C12H12N2O2S (P-1)
functional: r²SCAN+rVV10
elastic stiffness C11: 17.7 GPa
elastic stiffness C12: 4.5 GPa
elastic stiffness C13: 8.9 GPa
elastic stiffness C22: 31.0 GPa
elastic stiffness C23: 7.2 GPa
elastic stiffness C33: 34.2 GPa

Y6C3TeS2 (C2/m)
functional: DFT-r2SCAN
EFG V_zz (Te): 3.12 ×10²¹ V/m²
η of the EFG at Te: 0.02
EFG V_zz (S): 1.98 ×10²¹ V/m²
η of the EFG at S: 0.13
S NQCC (absolute value): 3.32 MHz
highest S NQR frequency: 1.66 MHz

Sr2LaIrO6 (R-3)
functional: DFT-r2SCAN
magnetization M: 0.20 Bohr magnetons per atom

Sc₂HfNbN₄ (P2/m)
functional: DFT-r2SCAN
DOS(E_F) (with SOC): 0.32 per eV per atom
cohesive energy with SOC: 6.86 eV per atom

NiAu5In4 (C2/m), (010) surface, 8.0 Å film
functional: MACE-MPA-0 (machine-learned potential)
specific surface energy: 0.60 J m⁻²

zirconium(IV) chloride (P2/c), electron transport
functional: HSE06 with spin–orbit coupling
300 K Seebeck coefficient when doped to 1e+18 carriers per cubic centimeter: -714 uV/K
300 K Seebeck coefficient when doped to 1e+19 carriers per cubic centimeter: -516 uV/K
300 K Seebeck coefficient when doped to 1e+20 carriers per cubic centimeter: -320 uV/K
300 K Seebeck coefficient when doped to 1e+21 carriers per cubic centimeter: -142 uV/K

TiW₇ (P4/mmm)
functional: DFT-r2SCAN
intraband plasma frequency Ω_p: 6.1 eV
Fermi-surface rms of the electron group velocity: 0.81 ×10⁶ m/s
density of states at the Fermi level for both spins: 0.34 per eV per atom
dimensionless electron–phonon coupling (EPC) strength λ: 0.17
transport EPC parameter: 0.18
median phonon energy weighted by α_tr²F(ω)/ω: 21 meV

Bi₄Ru₂O₁₁ (P1̄)
functional: DFT-r2SCAN
ΔE_hull: 2 meV per atom
crystal binding energy relative to isolated atoms: 4.35 eV per atom
theoretical density: 8.56 g cm⁻³
SOC-corrected formation energy: -1.120 eV per atom

ordoñezite (zinc antimonate)
functional: G0W0 with spin-orbit coupling
calculated bandgap energy: 3.25 eV
measured: band gap = 3.35 eV (powder, UV-vis diffuse reflectance)

Cs₂ReH₉ (P6̄2m)
functional: DFT-r2SCAN
ΔE_hull: 0.0 meV per atom
crystal binding energy relative to isolated atoms: 2.82 eV per atom
theoretical density: 4.03 g cm⁻³
SOC-corrected formation energy: -0.319 eV per atom

Fe3Rh (Fm-3m)
functional: DFT-r2SCAN
absorption cross section per unit volume of a small sphere in water from 400 to 700 nm: 14 μm²/μm³
absorption cross section per unit volume of a small sphere in water from 700 to 1350 nm: 4.4 μm²/μm³

C8H13I2NO (P21)
functional: r²SCAN+rVV10
m_e*[100]: 3.1 m₀
electron effective mass along b: 4.5 m₀

KCoAsO₄ (R3̄)
functional: r²SCAN+U
B/G: 2.32
speed of longitudinal sound waves: 5.32 km s⁻¹
v_t: 2.78 km s⁻¹
v_m: 3.11 km s⁻¹
Debye temperature: 375 K
minimal lattice thermal conductivity (k_min): 0.99 W m⁻¹ K⁻¹

Ir₄In₃Pb₃ (P2/c), 2/2 SL
functional: DFT-r2SCAN
mean interatomic distance between indium and its 6 nearest neighbouring atoms: 2.839 Å
mean interatomic distance between lead and its 6 nearest neighbouring atoms: 2.894 Å

MnFe (Pmma)
functional: DFT-r2SCAN
magnetization M: 0.00 Bohr magnetons per atom

LiPd3Ga (Cmcm)
functional: DFT-r2SCAN
reflectance at a wavelength of 450 nm: 51 %
reflectance at a wavelength of 550 nm: 53 %
reflectance at a wavelength of 633 nm: 62 %
reflectance at a wavelength of 650 nm: 63 %

YAu2Zn2 (I4/mmm)
functional: DFT-r2SCAN
modulus of rigidity: 24.7 GPa
Young modulus: 68.6 GPa
lateral contraction ratio ν: 0.39
theoretical density: 10.6 g cm⁻³
bulk modulus of elasticity: 103 GPa
universal anisotropy factor A_U: 2.7

RbCsSc₂Se₄ (P6̄m2)
functional: DFT-PBEsol
orientationally averaged effective hole mass (harmonic average): 0.448 m₀
isotropic shear modulus μ (Hill approximation): 25.78 GPa
aggregate Young's modulus Y (VRH): 64.38 GPa
C11: 73.13 GPa
C12: 26.20 GPa

Ni₃Sn₄ on a Ge (110) substrate
functional: DFT-r2SCAN
interfacial energy: 0.72 J m⁻²

Ba₆RhBi₂ (P2₁/c)
functional: r²SCAN+rVV10
formation energy from the elements: -0.71 eV per atom

AgCoRhF₆ (P312), evaluated at temperature T = 300 K
functional: r²SCAN+U
ω at 50% κ_ph accumulation: 49 cm^-1
ω at 90% κ_ph accumulation: 176 cm^-1

YNb₃S₆ (P6₃/mcm)
functional: HSE06 with spin–orbit coupling
relaxation-time-normalized electrical conductivity of the undoped crystal parallel to the a axis at 600 K: 0.0012 ×10¹⁸ per Ω m s
relaxation-time-normalized electrical conductivity of the undoped crystal parallel to the a axis at 900 K: 0.037 ×10¹⁸ per Ω m s
σ_cc/τ at zero doping and T = 600 K: 0.0017 ×10¹⁸ per Ω m s
σ_cc/τ at zero doping and T = 900 K: 0.043 ×10¹⁸ per Ω m s

AgCuSn2 (P4/mmm)
functional: DFT-PBEsol
remark: without LO-TO splitting
highest-frequency Γ mode without LO–TO splitting: 122 cm^-1

Mn2GaCr3Se8 (R-3m), at 300 K
functional: DFT-r2SCAN
a-axis lattice thermal conductivity: 7.1 W m⁻¹ K⁻¹
κ_L along b: 7.1 W m⁻¹ K⁻¹
lattice part of the thermal conductivity along c: 6.4 W m⁻¹ K⁻¹

MgMn₂GaO₆ (P1)
functional: r²SCAN+U
mean Bader atomic volume of magnesium: 4.6 Å³
mean Bader atomic volume of manganese: 7.3 Å³
mean Bader atomic volume of gallium: 7.1 Å³
mean Bader atomic volume of oxygen: 11.9 Å³

YBCO6.5 (Fmmm)
functional: DFT-r2SCAN
m_e*[100]: 0.66 m₀
electron effective mass along b: 0.81 m₀
electron mass parallel to the c-axis: 8.2 m₀

silver(I) nitrate(001) surface (P2₁2₁2), film thickness 5.1 Å
functional: HSEsol
calculated bandgap energy: 4.36 eV

CsScTe₂ (R3̄m)
functional: DFT-PBEsol
formation energy from the elements: -1.25 eV per atom

LaNiAs2 (Cmcm)
functional: DFT-r2SCAN
ρ × λ (worst axis): 60.6 ×10⁻¹⁶ Ω m²

Ba₂CuTeO₆ (I4/mmm)
functional: DFT-r2SCAN
Ba RMS displacement per axis at 298 K: 0.077 Å
Cu RMS displacement per axis at 298 K: 0.077 Å
Te RMS displacement per axis at 298 K: 0.056 Å
O RMS displacement per axis at 298 K: 0.095 Å

La₂MgIr₄Ge₃ (P4̄m2)
functional: DFT-r2SCAN
interband ε_2 averaged over 800–2500 nm: 25

amorphous SiO2, interstitial Mg
functional: DFT-HSE06
remark: this method failed its lab check; a learned potential made the glass; HSE06 spreads holes too much in silica
standard deviation of the thermodynamic transition level ε(+2/+1) with respect to the VBM, over sites: 0.38 eV
standard deviation of the thermodynamic transition level ε(+1/0) with respect to the VBM, over sites: 0.25 eV